Simulation summary

Sr<sub>2</sub>ZrSe<sub>4</sub> (strontium zirconium selenide) [P2<sub>1</sub>/m, No. 11]
functional: DFT (r2SCAN)
V/N: 29 Å^3/atom

Rb<sub>2</sub>NpI<sub>5</sub>Cl [I4mm, No. 107]
functional: r²SCAN+U
V/N: 45 Å^3/atom

intermetallic MnCo<sub>5</sub>Ga<sub>4</sub> [P4/mmm, No. 123]
functional: DFT (r2SCAN)
V/N: 12 Å^3/atom

intermetallic VW<sub>5</sub>Mo<sub>6</sub> [Immm, No. 71]
functional: DFT (r2SCAN)
V/N: 16 Å^3/atom

BaMgPH [P3m1, No. 156]
functional: DFT (r2SCAN)
V/N: 21 Å^3/atom

intermetallic Ni<sub>4</sub>Pd<sub>5</sub> [Immm, No. 71]
functional: r²SCAN+rVV10
V/N: 13 Å^3/atom

barium nitride hydride [R-3m, No. 166]
functional: r²SCANh
V/N: 24 Å^3/atom
measured: volume 23.97 Å³/atom (293 K, diffraction)

Ba<sub>2</sub>EuPuO<sub>6</sub> (barium europium plutonium oxide) [P2<sub>1</sub>/c, No. 14]
functional: r²SCAN+U
V/N: 17 Å^3/atom